Computed values

We ran GGA-PBEsol on rhombohedral Al1 Ga1 N2 [#160] and found that its transverse speed of sound in a polycrystal is 4.853 km/s and its elastic Debye temperature is 723.6 K.
When hexagonal Al2 Cu1 [#189] is calculated with r²SCAN, the magnetic moment is 0.00 μB/atom.
We ran r²SCAN on tetragonal Cd2 Se3 Zn1 [#119] and found that its calculated smallest direct gap is 1.228 eV. Measurements on Cd2 Se3 Zn1 (alloy, P63mc) find a band gap of 1.99 eV (295 K, photoluminescence).
We ran HSE06 with spin-orbit coupling on ScTaN2 [P63/mmc] and found that its separation of the Weyl points nearest the Fermi level by HSE06 is 0.00 Å⁻¹ and its log10 of the conduction electrons per cm³ at 300 K by HSE06 is 17.3.
We ran GGA-PBEsol on zinc-blende AlP (shear strain of +2.25% between the [001] and [110] directions) (remark: without LO-TO splitting) and found that its highest zone-center phonon is 437 cm-1. Experiment gives unstrained AlP (F-43m) a zone-centre TO phonon of 54.6 meV, or 440 cm⁻¹ (300 K).
When hexagonal Ga3 Re1 [#176] is calculated with GGA-PBE, the volume is 19.7 Å³/atom.
When Sc3Cu4Ge2 [P-62m] (no spin) is calculated with r²SCAN, the volume is 15.8 Å³/atom.
When trigonal C1 N2 Ta6 [#162] is calculated with r²SCAN, the shear modulus is 139.6 GPa and the Young's modulus is 362 GPa.